DFT-r2SCAN predicts that Ag1 Bi2 Li1 O4 Se2 Zr1 (space group #119) has an average volume per atom of 16.1 Å³/atom.
r2SCAN+rVV10 predicts that As2 K3 Pd2 Rb1 (space group #6) has an average volume per atom of 27.9 Å³/atom.
DFT-r2SCAN gives ZnInAlO4 (space group Cmcm) (at 300 K) a 3rd-order/2nd-order force ratio in percent for thermal displacements with classical statistics of 16, a 4ph percentage of the scattering rate of heat-carrying modes of 7 and a percentage contribution of tunneling to thermal conductivity of 2.
DFT-r2SCAN predicts that Ir1 O1 P1 Pa1 (space group #129) has a nearest-neighbour bond length d(Pa–O) of 2.36 angstrom and a nearest-neighbour bond length d(Ir–P) of 2.40 angstrom.
PBEsol+DMFT predicts that Ag5 Co2 Ru3 (space group #166) has a largest paramagnetic-state d-shell local moment at long times of 1.638 Bohr magnetons and a largest instantaneous d-shell moment m_inst of 1.881 Bohr magnetons.
DFT-r2SCAN predicts that B1 Mg2 Pt2 Rh4 (space group #139) has a 4d-projected electron count per Rh site in the occupied bands of 8.4, an EF-referenced center of mass of the occupied Rh 4d partial DOS of -2.48 eV, a 5d-projected electron count per Pt site in the occupied bands of 9.0, an EF-referenced center of mass of the occupied Pt 5d partial DOS of -3.73 eV, a 2p-projected electron count per B site in the occupied bands of 2.5 and an EF-referenced center of mass of the occupied B 2p partial DOS of -5.15 eV.
rMS-RPBEl predicts that I substituting for Te (site 2 of 2) in a sheet of Mo5S7SeTe2 (25% I) has a calculated largest Eg near the Fermi energy of 1.146 eV and a calculated energy gap between occupied and unoccupied states of 0.000 eV.
DFT-r2SCAN gives Al1 Mn1 Pt1 Ti1 (space group #216) (remark: signs depend on the cell's orientation) a piezoelectric coefficient e14 of -1.43 C m⁻².
DFT-r2SCAN gives Ca1 F6 Li1 Ru1 (space group #163) a DOS effective mass md* of the conduction band of 24 m_e, an effective conduction band density of states (300 K) of 2.9e+21 cm⁻³, a CB1–CB2 separation within the CBM spin channel of 0.00 eV, an energy separation to the opposite-spin conduction band minimum of 1.57 eV, a hole mass of 37 m_e and a mdh* of 17 m_e.
r2SCAN+D4 predicts that ZnAs2Cl2 (space group R-3m) has a shear modulus of 14 GPa and a Young's modulus of 36 GPa.
r2SCAN+rVV10 gives Bi2 Se3 (space group #166) a lattice thermal conductivity κa at 300 K from r2SCAN BTE calculations of 2.66 W/m·K, a κL along b at 300 K (r2SCAN, phonon BTE) of 2.66 W/m·K, a lattice contribution to the c-axis thermal conductivity at 300 K from Boltzmann transport theory at the r2SCAN level of 0.80 W/m·K, a phonon mean free path at 50% cumulative lattice thermal conductivity at 300 K (BTE, r2SCAN) of 33.4 nm, a directionally averaged lattice thermal conductivity κl at 300 K for a monoisotopic composition (Peierls–Boltzmann equation, r2SCAN) of 2.04 W/m·K and a Γ_4ph/Γ_total of heat-carrying phonons at 300 K (r2SCAN, BTE) of 6.0 %. When it is measured, the thermal conductivity is 1.74 W/(m K) (in the basal plane, 300 K, less the electrons' part, lattice part) and the thermal conductivity is 2.4 W/(m K) (tetradymite, 300 K).
r2SCAN+rVV10 predicts that Ba1 Ge2 Te4 (space group #87) has an average volume per atom of 34.5 Å³/atom.